Calculated properties

Task: estimate the r2SCAN meta-GGA result for MnFe₃ [#139].
Answer: bulk elastic modulus 147 GPa

Q: What does r2SCAN meta-GGA give for NbVMn₄ [#216]?
A: The shear elastic modulus is 81.6 GPa, the Young's modulus is 192 GPa, the Poisson's coefficient ν is 0.17, the D_calc is 7.29 g/cm³, the incompressibility K is 98.2 GPa and the universal anisotropy index A^U is 0.02.

Task: estimate the PET-OMat-S (machine-learned potential) result for a neutral Pt vacancy (site 1 of 2) in Ba2Pt6SnGe [C2/m] (30-atom cell, from the pure elements).
Answer: E_f 0.6 eV

Task: estimate the r2SCAN meta-GGA result for Ba2YBiO6 [C2/m] (at 300 K).
Answer: intragranular κ_lat along the a axis (grain size 100 nm) 1.4 W/m·K, lattice contribution to the thermal conductivity along b within one grain of size 100 nm 1.6 W/m·K and intragrain lattice thermal conductivity along c for a grain size of 100 nm 1.6 W/m·K

Task: estimate the r2SCAN meta-GGA result for a neutral missing Cu atom (v_Cu) in CaCu₃Rh₄O₁₂ [#204] (Cu-rich conditions) (remark: Another defect let the crystal relax to a form that is 3 meV per atom lower, so the crystal may be unstable, though in a metal so small a gain may come from the sampling of k-points).
Answer: formation energy of the unrelaxed defect 3.39 eV and change in total magnetization 3.1 μB

Q: What does r2SCAN meta-GGA give for Nb₂MnFe₃ [#166]?
A: The computed band gap E_g is 0.0 eV.

Q: What does r2SCAN+U give for Mg₂Mo₃O₈ [#186] (300 K)?
A: The phononic part of the thermal conductivity for heat flow along the crystallographic a axis is 23 W/m·K, the lattice thermal conductivity κ_l in the b direction is 23 W/m·K and the c-axis phonon thermal conductivity k_ph is 12 W/m·K.

Q: What does r2SCAN+rVV10 give for Imm2 Cu2GeTe3(010) on C2/c SrSiO3(100), fit 2?
A: The minimum atom–atom distance between film and substrate is 1.92 Å and the interface dipole potential is 1.44 eV.

Q: What does GGA-PBEsol give for Lu₂O₂Te [#164] (under biaxial strain of -0.5% in the (10-10) plane)?
A: The ΔE vs. the undeformed cell is 0.588 meV atom⁻¹ and the average in-plane stress (tensile positive) is -1.089 GPa.

Task: estimate the r2SCAN meta-GGA result for HoTi₂Ga₄ [#139].
Answer: net non-4f magnetic moment 0.00 μB per formula unit

Task: estimate the PET-OMat-S (machine-learned potential) result for ScHfCoZn [#99].
Answer: Hill-averaged shear modulus G_H 44.55 GPa, VRH Young's modulus 116.2 GPa, second-order elastic constant C11 148.4 GPa, second-order elastic constant C12 68.09 GPa, second-order elastic constant C13 77.03 GPa and second-order elastic constant C33 149.1 GPa

Task: estimate the r2SCAN+D3(BJ) result for Cr₂CP₂ [#12] (at the lattice parameters of V₂CP₂).
Answer: DOS near E_F (about ±0.2 eV) 0.845 states/eV per atom

Q: What does r2SCAN+rVV10 give for Si₀.₉₅Ba₀.₀₅OxNy glass (N/(N+O) = 0.19) (remark: a learned potential made the glass)?
A: The material density is 2.583 g/cm³, the Young's modulus is 82.983 GPa, the average cation coordination number is 4.112, the mean bond distance is 1.757 Å and the formation energy per atom (E_form) is -2.541 eV atom⁻¹.

Task: estimate the r2SCAN meta-GGA result for BaMg₁₀Zn₂ [#69].
Answer: small-sphere absorption in water over the 400–700 nm range 10 μm²/μm³ and small-sphere absorption in water over the 700–1350 nm range 2.4 μm²/μm³

Task: estimate the r2SCAN meta-GGA result for the vacancy–Sn complex (v_Ga–Sn_Ga) in GaN (gallium mononitride).
Answer: (+1/0) defect level above the top of the valence band 0.37 eV, (0/−1) defect level above the top of the valence band 1.02 eV and (−1/−2) defect level above the top of the valence band 1.44 eV

Task: estimate the r2SCAN meta-GGA result for AlB2-type CrB2 [P6/mmm].
Answer: average volume per atom 8 Å³ per atom
In the lab, it shows a volume of 7.82 Å³/atom (diffraction).

Task: estimate the r2SCAN meta-GGA result for AgCu₂Sn₂ [#187] (at the lattice parameters of PdCu₂Sn₂).
Answer: mean nearest-neighbour (NN) spacing 2.555 Å and mean distance between the silver site and the 11 closest atoms 2.766 Å

Q: What does r2SCAN+rVV10 give for C4H10NO5P [P-1]?
A: The energy separation ΔE to the next valence band is 0.00 eV.

Task: estimate the r2SCAN meta-GGA result for CaHf2N3 [Pnma].
Answer: bulk elastic modulus 209 GPa

Task: estimate the r2SCAN meta-GGA result for SrIrGa [#187].
Answer: resistivity × MFP, worst axis 28.3 ×10⁻¹⁶ Ω m²

Q: What does r2SCAN+rVV10 give for C₁₀H₁₂N₂O₈S₂ [#2]?
A: The electron effective mass m* is 6.40 mₑ.

Task: estimate the HSE06 hybrid DFT result for a (100) surface slab of SrPdAl₃ (around 13 angstroms thick, outermost aluminum swapped out for magnesium).
Answer: WF 3.5 eV

Task: estimate the r2SCAN meta-GGA result for α-sodium vanadium trioxide [#15].
Answer: electronic dielectric permittivity ε_el (r2SCAN meta-GGA) 3.22

Q: What does N12 give for ScPb [#63]?
A: The average volume per atom is 25 Å³ per atom.